First-principles data

Sr2Bi2O2Te3 (C2/m), at 300 K; r2SCAN+rVV10; frequency below which heat is carried in 100 nm grains (50%) 45 cm-1; frequency below which heat is carried in 100 nm grains (90%) 149 cm-1
Ba₇SrTi₈O₂₄ (barium strontium titanium oxide) (I4mm), Cl_O defect; r2SCAN, against HSE06's band edges (remark: with a trapped carrier that spread in a larger cell); defect's donor level, below the conduction-band bottom 0.00 eV
NbPb/a-HfO₂; r2SCAN with HSE06 band edges (remark: a learned potential made the glass; doubtful); hole barrier 3.554 eV
LaBiS (lanthanum bismuth sulfide) (I4/mmm); r2SCAN+rVV10; unscreened plasma energy of free electrons 4.92 eV; least unscreened plasma energy over polarisations 0.80 eV; lowest plasmon 11.82 eV; sunlight absorbed by an opaque piece 45 %; width of hyperbolic range 1.54 eV
Na₂CdTeS (P3m1); r2SCAN+rVV10; vibrational free energy (50 K) 25 meV/atom; vibrational free energy (100 K) 20 meV/atom; vibrational free energy (200 K) -4 meV/atom; vibrational free energy (298 K) -39 meV/atom; vibrational free energy (600 K) -190 meV/atom; vibrational free energy (1000 K) -450 meV/atom
Ba2Cu(AsO4)2 (C2/m), at 600 K; r²SCAN; cubic forces at classical thermal displacements percent of harmonic 24; four phonon percent of heat carrying phonons scattering 28; tunnelling percent of conductivity 27
LaCuZnFeO₆ (Pc); r2SCAN+U; bulk modulus 129 GPa
Zn₄Se₃S (P4̄3m), at 300 K; r²SCAN; cubic forces at classical thermal displacements percent of harmonic 20; four phonon percent of heat carrying phonons scattering 14; tunnelling percent of conductivity 2
AlInN₂ (aluminum indium nitride) (Pmn2₁); r²SCAN; density 5.530 g/cm³; mean distance to the nearest neighbour 1.945 Å; lattice constant a 3.295 Å; lattice constant b 5.861 Å; lattice constant c 5.281 Å; mean distance from the In site to its 4 nearest neighbours 2.143 Å
SiGeS4 (I-4), -3% biaxial strain in the (100) plane; SCAN; mean electron effective mass 0.91 m_e
Mg₈AuZn₂ intermetallic (Immm); r²SCAN; formation energy -0.16 eV/atom
CsRb₃TeHI (Imm2), +4.5% shear strain between [100] and [010]; r²SCAN; lowest optical phonon at the zone centre (negative if imaginary) 26.73 cm⁻¹; mean electronic relative permittivity 3.188; long-wavelength refractive index (mean over directions) 1.786
NbW2MoS8 (Pmm2); r2SCAN+rVV10; bulk modulus 60 GPa
AgGaTe2 (I-42d), +1% biaxial strain in the (001) plane; MACE-MPA-0 (machine-learned potential); volume 32.0 Å³/atom; vs experiment: unstrained AgGaTe2 (I-42d): volume 29.51 Å³/atom (diffraction)
57.1SiO₂-33SrO-9.9Y₂O₃ glass (mol%); a learned potential; density 3.596 g/cm³; number density 68.38 atoms/nm³; mean coordination of the cations 5.388
IrZn₄ intermetallic (C2/c), 193Ir Mössbauer spectroscopy; r²SCAN; isomer shift against Ir metal (Ir) -0.64 mm/s
CaGd₂O₄ (calcium gadolinium oxide) (Fd3̄m), 155Gd Mössbauer spectroscopy; r²SCAN; isomer shift against a source in SmPd3 (Gd) 0.48 mm/s; quadrupole coupling (Gd) -4.78 mm/s; field gradient Vzz (Gd) -10.9 ×10²¹ V/m²; field gradient's asymmetry (Gd) 0.00
In₄Al₃PAs₆ (R3m); HSE06; calculated band gap 1.19 eV
VMo₇ intermetallic (P4/mmm); r²SCAN; reflectance (450 nm) 58 %; reflectance (550 nm) 58 %; reflectance (633 nm) 61 %; reflectance (650 nm) 61 %
Ni₇Pd₃ intermetallic (C2/m); r²SCAN; shear modulus 80 GPa
CsTlSeO₃ (P3̄m1); r²SCAN; field gradient Vzz (O) 13.8 ×10²¹ V/m²; field gradient's asymmetry (O) 0.01; quadrupole coupling size (O) 8.55 MHz; highest NQR line (O) 2.57 MHz
Ca3Au4Sn2 (C2/m), 119Sn Mössbauer spectrum; r²SCAN; isomer shift against CaSnO3 or SnO2 (Sn) 1.94 mm/s; quadrupole splitting (Sn) -1.52 mm/s; field gradient Vzz (Sn) 18.2 ×10²¹ V/m²; field gradient's asymmetry (Sn) 0.24
YSc(BO₃)₂ (R3̄), at 300 K; r²SCAN; frequency below which heat is carried in 100 nm grains (50%) 107 cm-1; frequency below which heat is carried in 100 nm grains (90%) 250 cm-1
Ti₆Ge₂Si (P6̄2m); r²SCAN; interband ε2 (0.5 eV) 46; interband ε2 (0.75 eV) 30; interband ε2 (1 eV) 35; interband ε2 (1.25 eV) 42; interband ε2 (1.5 eV) 33; interband ε2 (2 eV) 15
CoInTaS₃ (cobalt indium tantalum sulfide) (P2₁/m); HSE06; electronic permittivity 12.4; refractive index 3.53; birefringence 1.027; reflectance below the gap 0.311; electronic polarisability 23.0 Å³ per formula unit
HfSe₂(0001) with an Ir(100) overlayer; r2SCAN+rVV10 (remark: this method failed a lab check: work of separation); work of separation 1.41 J/m²
TlNbSe3 (P212121), temperature: 600, bands: hse06, carriers: electrons, doping: 19; strained cells' levels (r2SCAN, without spin-orbit coupling); electrons' deformation potential 1.6 eV
Na₂PaSnTe₄ (sodium protactinium tin telluride) (P2/m); r2SCAN+rVV10; net magnetic moment 0.12 μB/atom
ZrNbSe₃Te (Pm); optB88-vdW; calculated band gap 0.00 eV
alpha-quartz SiO2 (P3221), Mg on Si's site next to Mg on Si's site; r²SCAN (remark: Mg_Si–Mg_Si(-3) may not be converged; Mg_Si–Mg_Si can rearrange into a lower defect); transition level above valence band (-2/-3) 3.78 eV
CuAlSn intermetallic (F4̄3m); r²SCAN; lowest optical phonon at the zone centre (negative if imaginary) 180.8 cm⁻¹; electron-phonon coupling constant λ 0.309; electrons' mean free path at 300 K 16.92 nm
Cs₄Pm₃YS₈ (cesium promethium yttrium sulfide) (R3̄m); r2SCAN+rVV10; electron density of states mass 1.2 m_e; effective density of conduction states at 300 K 3.3e+19 per cm³; distance to the next conduction band 0.00 eV; hole mass 0.99 m_e; hole density of states mass 1.9 m_e; effective density of valence states at 300 K 6.8e+19 per cm³